DFT results

At the HSE level, In4PBi3 (space group P-43m) shows a computed bandgap energy of 0.00 eV.
At the HSE level, hexagonal Cu₄(NH₃)(CN₂)₂ (space group P6₃mc) shows a computed bandgap energy of 3.10 eV.
According to HSE, triclinic ordered ZnGeAs₀.₅PSb₀.₅ (space group P1) has a computed bandgap energy of 1.25 eV.
At the HSE level, rhombohedral NiFe(BO₃)₂ (space group R3̄) shows a computed bandgap energy of 0.00 eV.
According to r²SCAN, monoclinic La₆Au₂O (space group P2₁/c) has a computed bandgap energy of 0.00 eV.
According to HSE, triclinic KUI₂Br₈ (space group P1̄) has a computed bandgap energy of 2.01 eV.
At the GGA-PBEsol level, orthorhombic ZnAlNO (space group Pmc2₁) shows a computed bandgap energy of 1.94 eV.
At the HSE level, tetragonal Rb₂AlF₅ (space group P4/mmm) shows a computed bandgap energy of 8.33 eV.
At the PBEsol+DMFT level, Ti6CrSb2 (space group Amm2) shows a computed bandgap energy of 0.00 eV.
At the evGW0@r2SCAN level, triclinic V₂O₅ (space group P1̄) (P = 3 GPa) shows a computed bandgap energy of 3.59 eV. Measurements on V2O5 (orthorhombic layered (Pmmn)) at ambient pressure find an optical gap of 2.3 eV (single crystal, 300 K, transmission EELS).
According to GW (G₀W₀@HSE06), tetragonal AgIn₂AsTe₂ (space group I4̄m2) (start: HSE06) has a computed bandgap energy of 0.67 eV.
At the r²SCAN level, monoclinic Cu₂ZnSiSe₂S₂ (space group C2) shows a computed bandgap energy of 1.24 eV.
At the r²SCAN level, triclinic Mg₂Ta₂O₇ (space group P1̄) shows a computed bandgap energy of 4.48 eV.
According to BEEF-vdW, Ta2CrIr (space group P4/mmm) has a computed bandgap energy of 0.00 eV.
At the HSE level, rhombohedral ordered W₀.₅Mo₀.₅O₃ (space group R3m) (-0.5% isotropic strain within the (0001) plane) shows a computed bandgap energy of 3.33 eV.
According to DD-r2SCANH, AlBiO3 (space group C2/m) (+2% biaxial strain in the (001) plane) has a computed bandgap energy of 4.51 eV.
According to HSEsol, cubic ordered W₀.₇₅Mo₀.₂₅ (space group Pm3̄n) has a computed bandgap energy of 0.00 eV.
According to r²SCAN, LuGe2 (space group Cmcm) has a computed bandgap energy of 0.00 eV. In experiments on it, the band gap is 0 eV (ZrSi2 type, a metal, no gap).
According to DD-r2SCANH, orthorhombic ordered Ga₀.₅Al₀.₅Te (space group Pnma) has a computed bandgap energy of 1.65 eV.
According to HSE, orthorhombic C₃H₂F₃N (space group P2₁2₁2₁) has a computed bandgap energy of 8.06 eV.
According to rev-vdW-DF2, rhombohedral SnS₂ (space group R3̄m) (uniaxial strain ∥ [11̄00]: -1.2%) has a computed bandgap energy of 0.78 eV. In the lab, unstrained SnS2 (CdI2 type, P-3m1) shows a band gap of 2.21 eV (indirect, optical absorption).
At the HSE level, monoclinic Sc₆NS₂ (space group P2₁/c) shows a computed bandgap energy of 0.00 eV.
According to HSE, tetragonal AmIF (space group P4/nmm) has a computed bandgap energy of 2.69 eV.
According to r²SCAN, ZnSiP2 (space group P-4m2) has a computed bandgap energy of 1.00 eV. Measurements on ZnSiP2 (chalcopyrite, I-42d) find a band gap of 2.1 eV.
According to optB88-vdW, tetragonal In₂Te₅ (space group I4/m) has a computed bandgap energy of 1.05 eV.
At the HSE level, Ti3TaMoAl (space group I4/mmm) shows a computed bandgap energy of 0.00 eV.
At the HSE level, monoclinic C₁₈H₁₄Cl₂CoN₂ (space group P2/c) shows a computed bandgap energy of 3.58 eV.
According to r2SCAN+rVV10, trigonal Si₂Te₃ (space group P3̄1m) has a computed bandgap energy of 0.00 eV. Measurements on Si2Te3 (hexagonal, P-31c) find a band gap of 1.89 eV.
According to r2SCAN-L, cubic ScZn₅ (space group F4̄3m) (in the unit cell of ScCu₅) has a computed bandgap energy of 0.00 eV.
At the DD-RSH-CAM+SOC level, monoclinic La₂GeCN₄F₂ (space group C2/m) shows a computed bandgap energy of 4.27 eV.
At the HSE level, orthorhombic SrCuO₂ (space group Cmcm) (applied [001]–[100] shear of +3.38%) shows a computed bandgap energy of 0.00 eV. In experiments on unstrained SrCuO2 (Cmcm), the band gap is 1.42 eV (single crystal, 300 K, polarized absorption).
At the HSE level, tetragonal Tl₂BaGeTe₄ (space group P4̄2₁c) shows a computed bandgap energy of 0.77 eV.